Simulation summary

ZnIn2SnO6 (#146); AM05; calculated min. direct gap: 1.399 eV
InSiTe3 (#162), under biaxial strain of +1% in the (0001) plane, other dimensions fixed; HSE06+D3; calculated min. direct gap: 1.325 eV; total energy per atom referenced to zero strain: 1.935 meV/atom; ⟨σ_∥⟩ (tension positive): 0.973 GPa
15R-SiC; M05; calculated min. direct gap: 5.068 eV [experiment: SiC (3C, F-43m): smallest direct gap 6.0 eV (298 K)]
Cs2SnCl5I (#107), in the unit cell of Cs2GeCl5I; HSE06; calculated min. direct gap: 2.820 eV
PbSi4O9 (C2); HSE06; calculated min. direct gap: 4.958 eV
CO2 phase I, +3% strain along the [110] axis, no transverse cell relaxation; r²SCAN+rVV10; calculated min. direct gap: 7.321 eV
Ba2LaNbO6 (#148), ε_biax = -0.8% in the (0001) plane; GAM; calculated min. direct gap: 3.314 eV
Al3P2Sb (#44); DD-r²SCANH; calculated min. direct gap: 1.442 eV
Li3AsO4 (#218), under biaxial strain of +3% in the (001) plane, other dimensions fixed; HSE06; calculated min. direct gap: 5.817 eV; optical transition energy (median): 12.36 eV; total energy per atom referenced to zero strain: 7.782 meV/atom; ⟨σ_∥⟩ (tension positive): 4.183 GPa
YAuOS (Cmme); RS-DDH; calculated min. direct gap: 1.189 eV
BaLi4Sb2 (#166), [0001], [11-20] shear strain component = +6.75%; HSE03; calculated min. direct gap: 1.489 eV; optical transition energy (median): 3.697 eV
Pt2Cu2AsPS4 (#8), P = 8 GPa; HISS+SOC; calculated min. direct gap: 1.869 eV
Zr2PtSi2 (#127), (100) surface plane, 6.3 Å thick film; HISS+SOC; calculated min. direct gap: 0.496 eV
ZnSiN2 (#166), uniaxially strained by +2.4% along [0001]; GW (G0W0@PBEsol); calculated min. direct gap: 4.046 eV
Zn2VN3 (Cmc21); HSE06; calculated min. direct gap: 2.530 eV [experiment: Zn2VN3 (alloy, P63mc): band gap 2.15 eV (film, optical transmittance edge)]
H3CdSBr3 (#1); LDA; calculated min. direct gap: 2.129 eV
Rb2LiRhBr6 (#164), +3% strain along the [11-20] axis, no transverse cell relaxation; DD-r²SCANH; calculated min. direct gap: 4.411 eV
Fr3RbBrCl3 (Amm2); r2SCAN; calculated min. direct gap: 4.712 eV
cubic Na3SbSe4 (I-43m), at 1.5 GPa; LDA; calculated min. direct gap: 0.669 eV
C4H10NO5Re (#29), P = 1.5 GPa; HSEsol+SOC; calculated min. direct gap: 5.187 eV
Pb2CdSnTe4 (#160), uniaxially strained by +2% along [0001]; HSE06; calculated min. direct gap: 1.087 eV; total energy per atom referenced to zero strain: 0.809 meV/atom; tension-positive uniaxial stress: 0.459 GPa
BaCa2SeO6 (R-3), +1% biaxial strain in the (0001) plane; HSE06; calculated min. direct gap: 4.870 eV; total energy per atom referenced to zero strain: 2.102 meV/atom; ⟨σ_∥⟩ (tension positive): 2.334 GPa
Cd4SSeTe2 (#8); HSEsol; calculated min. direct gap: 0.899 eV; harmonic mean of the directional hole effective masses: 0.234 m₀; isotropic shear modulus μ (Hill approximation): 16.36 GPa; modulus of elasticity (Hill average): 44.28 GPa; ν (Hill average): 0.353; polycrystalline P-wave velocity: 3.569 km s⁻¹
SnPt2S3Se3 (#156), ε_biax = -2.4% in the (0001) plane; evGW0@r²SCAN; calculated min. direct gap: 1.831 eV
SiHF3 (#36); DD-r²SCANH; calculated min. direct gap: 14.31 eV
ordered Ga0.75Al0.25Sb (#38), uniaxially strained by +2.4% along [001]; mBJ; calculated min. direct gap: 0.776 eV
Sr2LaNbO6 (C2/m); HSE06; calculated min. direct gap: 4.909 eV
α-cristobalite SiO2, [001], [110] shear strain component = +3%; HSE06; calculated min. direct gap: 7.382 eV; harmonic mean of the directional hole effective masses: 1.671 m₀; total energy per atom referenced to zero strain: 3.387 meV/atom; shear stress σ_s: 2.374 GPa [experiment: unstrained SiO2 (P42/mnm): optical gap 8.75 eV (single crystal, 290 K, optical absorption threshold)]
K2PtCl4 (P4/mmm); HSE06; calculated min. direct gap: 3.387 eV
AgZn3InSe5 (#1); HSE06; calculated min. direct gap: 1.741 eV
thiogallate-type CdAl2S4; HSE06; calculated min. direct gap: 3.999 eV [experiment: band gap 4.2 eV (tetragonal, approximate)]
CsRbLi2I4 (#44), under biaxial strain of +2% in the (100) plane, other dimensions fixed; r2SCAN; calculated min. direct gap: 4.334 eV